Values from experiment

In the laboratory, Co2TiO4 (alloy, Fd-3m, 56 atoms per cell, 297 K, single-crystal neutron diffraction) shows a conventional cell volume of 602.1 Å³. In the laboratory, NiAsS (gersdorffite, P213, Z = 4) shows a conventional cell volume of 187.1 Å³. According to lab measurements, NdMo16O44 (R-3, hexagonal axes, Z = 3, 293 K, diffraction) has a conventional cell volume of 2764 Å³. In the laboratory, FeNiGe (P63/mmc, Z = 2, powder XRD) shows a conventional cell volume of 71.1 Å³. According to lab measurements, Pr (Fm-3m, 4 atoms per cell, diffraction) has a conventional cell volume of 137.5 Å³. In the laboratory, SiH8N2F6 (P63mc, Z = 2, 290 K, diffraction) shows a conventional cell volume of 288.9 Å³. According to lab measurements, Gd2Hf2O7 (ordered cubic pyrochlore, Fd-3m, 88 atoms per cell, powder) has a conventional cell volume of 1154 Å³. According to lab measurements, Zn2B2PbO6 (Pccn, 44 atoms per cell, 290 K, diffraction) has a conventional cell volume of 588.1 Å³. According to lab measurements, Pr3ReO8 (P21/c, Z = 4, diffraction) has a conventional cell volume of 640.9 Å³. According to lab measurements, ErVO4 (ZrSiO4 type, I41/amd, 24 atoms per cell) has a conventional cell volume of 311 Å³. According to lab measurements, Rb2MoI6O18 (R-3, hexagonal axes, Z = 3, diffraction) has a conventional cell volume of 1285 Å³. In the laboratory, Pr2W2O9 (P21/c, Z = 4, diffraction) shows a conventional cell volume of 673.4 Å³. According to lab measurements, H8PdC3BrN (P21/c, Z = 4, 120 K, diffraction) has a conventional cell volume of 620.8 Å³. According to lab measurements, YCo3B2 (P6/mmm, 6 atoms per cell, polycrystal, powder XRD) has a conventional cell volume of 66.55 Å³. In the laboratory, ZrOs2 (C14, P63/mmc, 12 atoms per cell) shows a conventional cell volume of 199.7 Å³. In the laboratory, Na2AlH4ClO4 (P4/nmm, Z = 2, single crystal, single-crystal X-ray diffraction) shows a conventional cell volume of 287.7 Å³.